HSE06 hybrid DFT gives strontium aluminate (SrAl2O4) in P21/c a calculated band-gap energy of 6.2 eV. As measured, SrAl2O4 (P21) has an optical gap of 6.5 eV (onset of fundamental absorption in VUV spectra). HSE06 hybrid DFT predicts that YAcUO6 in P-31c has a calculated band-gap energy of 4.0 eV.